| Crystal | Symmetry | Case | Functional | Remark | Result | measured |
|---|---|---|---|---|---|---|
| barium iron sulfide Ba6Fe8S15 | I4/m, No. 87 | - | r²SCAN and PBEsol+U | - | max. polar LO freq. 386 cm⁻¹ | - |
| antifluorite K2PtCl6 | Fm-3m, No. 225 | interstitial chlorine | HSE06 | - | trap level Et − Ev (+1/0) 1.91 eV; trap depth Ec − Et (+1/0) 1.15 eV; trap level Et − Ev (0/-1) 1.93 eV; trap depth Ec − Et (0/-1) 1.13 eV | - |
| Al2SiSe | I-42d, No. 122 | - | r²SCAN | without LO-TO splitting | top zone-centre optical mode 476 cm⁻¹ | - |
| Bi25GaO39 | P1 | Bi on Ga's site | r²SCAN with HSE06 band edges | further charges may be stable | 0–0 transition energy for electron capture starting from charge state +1 2.12 eV; lattice reorganization energy λ (e⁻ capture, initial q = +1) 0.88 eV; average phonon energy for electron capture in charge state +1 56 meV; emission peak energy for radiative electron capture in charge state +1 1.24 eV; PL FWHM (300 K, electron capture, initial charge +1) 0.59 eV | - |
| ullmannite-type IrSbSe | P213 | holes | HSE06 + spin-orbit coupling | - | 300 K Seebeck coefficient when doped to 1e+18 carriers per cubic centimeter 528 μV K⁻¹; 300 K Seebeck coefficient when doped to 1e+19 carriers per cubic centimeter 332 μV K⁻¹; 300 K Seebeck coefficient when doped to 1e+20 carriers per cubic centimeter 154 μV K⁻¹; 300 K Seebeck coefficient when doped to 1e+21 carriers per cubic centimeter 54 μV K⁻¹ | - |
| theta-Al2O3 | - | sulfur replacing oxygen, site 4i at 0.16 0 0.61 | DD-RSH-CAM | further charges may be stable | trap level Et − Ev (+4/+2) 2.21 eV; trap depth Ec − Et (+4/+2) 6.49 eV; trap level Et − Ev (+2/0) 2.75 eV; trap depth Ec − Et (+2/0) 5.95 eV | - |
| In4GeSb2Te | I-42m, No. 121 | - | r²SCAN + spin-orbit coupling | The undoped crystal's own electrons and holes change the coefficient by 10 μV/K or more up to 10¹⁹ per cm³ at 300 K, up to 10¹⁹ at 600 K and up to 10¹⁹ at 900 K, and the second set's often at heavier doping and lower temperature too. Those values, of which some even have their sign reversed, hang on the gap, and on giving electrons and holes the same relaxation time. r2SCAN usually makes a gap too narrow. HSE06 gives these bands a gap of 0.22 eV | ratio of electrical conductivity to relaxation time at 300 K without doping 0.30 ×10¹⁸ per Ω m s; ratio of electrical conductivity to relaxation time at 600 K without doping 0.86 ×10¹⁸ per Ω m s; ratio of electrical conductivity to relaxation time at 900 K without doping 1.7 ×10¹⁸ per Ω m s | - |
| cubic SrSnO3 | Pm-3m, No. 221 | - | r²SCAN | - | E(VB) − E(VB−1) 0.00 eV | - |
| Na2Si2O5 | I-4c2, No. 120 | - | r²SCAN | - | density 2.12 g/cm³; ΔE vs. competing phases 94 meV per atom; cohesive energy 5.49 eV/atom | Na2Si2O5 (low-temperature form, P21/c): density = 2.57 g/cm³ |
| B5PAsSb3 | R3m, No. 160 | - | r²SCAN | - | lowest zone-center optical phonon frequency (negative if imaginary) 72.59 cm⁻¹ | - |
| V2Mn3Al intermetallic | Cmmm, No. 65 | - | r²SCAN | - | energy width of the hyperbolic regime 0.00 eV; CIELAB chroma 2; lightness L* 76; CIELAB red–green component -1; b* value -1; plasma energy (minimum over polarisation directions) 3.76 eV | - |
| Mg3Ni2Mn3O8 | R-3m | - | r²SCAN+U | - | incompressibility 174 GPa | - |
| GaAl3O6 | Cm | temperature: 300, grain: 20 | PBEsol | - | phonon contribution to the thermal conductivity along c at 300 K (Peierls–Boltzmann equation, GGA-PBEsol) 21.04 W/mK | - |
| Ca2MgN2 | C2/m | - | LDA | - | atomic volume 17 A^3/atom | - |
| MgCu2GeTe4 | I-42m | - | PBEsol | - | elastic tensor component C44 25.98 GPa; highest Γ-point phonon frequency of the simulation cell 258.8 cm⁻¹; polycrystalline Poisson's ratio ν (Hill average) 0.332; polycrystalline longitudinal elastic wave velocity vl 3.765 km/s; transverse wave speed cT in a polycrystalline solid 1.889 km/s; Debye characteristic temperature from elastic data 208.1 K | - |
| Hg2CdSeS2 | Cmc21, No. 36 | free carriers (electrons) | r²SCAN + spin-orbit coupling | The undoped crystal's own electrons and holes change the coefficient by 10 μV/K or more up to 10¹⁸ per cm³ at 600 K and up to 10¹⁸ at 900 K, and the second set's often at heavier doping and lower temperature too. Those values hang on the gap, and on giving electrons and holes the same relaxation time. r2SCAN usually makes a gap too narrow. HSE06 gives these bands a gap of 0.79 eV | 900 K Seebeck coefficient when doped to 1e+18 carriers per cubic centimeter -143 μV K⁻¹; 900 K Seebeck coefficient when doped to 1e+19 carriers per cubic centimeter -125 μV K⁻¹ | - |
| silver bismuth copper fluoride AgBiCu2F8 | I422, No. 97 | - | HSE06 | - | clamped-ion dielectric permittivity ε(∞) 2.78; optical refractive index 1.67; birefringence 0.021; reflectance R (hν < Eg) 0.063; electronic polarizability αe 14.3 Å³ per formula unit | - |
| ScZrNi4Ga2 intermetallic | P-6m2, No. 187 | - | r²SCAN | - | modulus of rigidity 57.9 GPa; Young's modulus of elasticity 154 GPa; Poisson coefficient 0.33; density 7.40 g/cm³; bulk modulus (K) 147 GPa; universal anisotropy factor AU 0.08 | - |
| Ba2SrAs4 | Fdd2 | O on As's site, site 16b at 0.09 0.33 1.0 | HSE06 | - | trap level Et − Ev (+1/-1) 0.71 eV; trap depth Ec − Et (+1/-1) 0.47 eV | - |
| Tl3TiOF5 | P1 | - | r²SCAN | - | hole eff. mass (12° from a) 1.1 mₑ; hole eff. mass (13° from [1−1−1]) 1.9 mₑ; hole eff. mass (8° from [01−1]) 9.3 mₑ | - |
| Sc2CuAl intermetallic | P4/mmm, No. 123 | - | r²SCAN | - | C11 130 GPa; C12 57.8 GPa; C13 73.0 GPa; C33 121 GPa; C44 74.6 GPa; C66 69.0 GPa | - |
| barium indium niobium oxide Ba4InNbO8 | Cmmm, No. 65 | at 300 K | r²SCAN | - | cubic anharmonicity of the forces at classical thermal amplitudes as a percentage of the harmonic term 16; four-phonon percentage of the total scattering rate of heat-carrying phonons 14; coherence contribution to lattice thermal conductivity in percent 12 | - |
| R-3m KSmS2(0001) on Ama2 Sr2GeSe4(010) | - | - | r²SCAN+rVV10 | - | work of separation 0.72 J/m^2; smallest cross-interface atomic separation 2.95 Å; interface dipole potential -1.91 eV | - |
| MgGeN2 | P3m1, No. 156 | - | rMS-RPBEl | - | calculated Eg (direct) 0.270 eV | MgGeN2 (Pna21): band gap = 4.28 eV (film, optical transmittance) |
| lutetium molybdenum oxide LuMoO4 | C2/c, No. 15 | zirconium replacing lutetium, 1 in 4 | PBEsol+DMFT | - | largest local d moment surviving at long times in the paramagnet 1.586 μB; largest equal-time local magnetic moment of any d shell 2.047 μB | - |
| TiAl2Si | I4/mmm | - | r²SCAN | - | unsigned quadrupole coupling constant (QCC) of Al 1.09 MHz; highest Al NQR frequency 0.328 MHz; EFG tensor eigenvalue Vzz for Si 6.15 ×10²¹ V/m²; η of the EFG at Si 0.00 | - |
| rubidium calcium chromium chloride Rb2CaCrCl6 | I4/mmm, No. 139 | - | r²SCAN+U+rVV10 shifted to the HSE06 gap | - | direct optical absorption onset E_onset at 1 μm⁻¹ 3.22 eV; calculated absorption onset energy minus bandgap 0.15 eV; direct optical absorption onset E_onset at 10 μm⁻¹ 6.13 eV; 589 nm absorption coefficient due to k-conserving transitions 0.00 per μm; ideal solar cell efficiency for a 0.5 μm thick absorber with direct absorption only 1.1 % | - |
| copper cadmium indium selenide CuCd2InSe4 | Cm, No. 8 | - | r²SCAN+rVV10 | - | incompressibility 56 GPa | - |
| MoNi5Cu2 intermetallic | I4/mmm, No. 139 | - | r²SCAN | - | C11 293 GPa; C12 178 GPa; C13 181 GPa; C33 274 GPa; C44 116 GPa; C66 128 GPa | - |
| lanthanum magnesium iron oxide LaMgFe2O6 | P1, No. 1 | - | r²SCAN+U | - | minimum iron–oxygen bond distance d_min 1.89 Å; minimum magnesium–oxygen bond distance d_min 2.06 Å; minimum lanthanum–oxygen bond distance d_min 2.33 Å | - |
| Ca2NBr | R-3m, No. 166 | - | r²SCAN | - | C11 129 GPa; C12 37.5 GPa; C13 27.4 GPa; C33 110 GPa; C44 33.9 GPa; C14 4.5 GPa | - |
| MnTa2O6 | P42/mnm | - | r²SCAN+U | - | hydrostatic pressure coefficient of the energy gap -29.0 meV/GPa; calculated change in band gap per unit volumetric strain 5.65 eV; calculated rate of change of the minimum vertical gap with the natural logarithm of volume 5.65 eV; d ln μ/d ln V of the magnetic moment μ 0.12; bulk modulus (K) 195 GPa | - |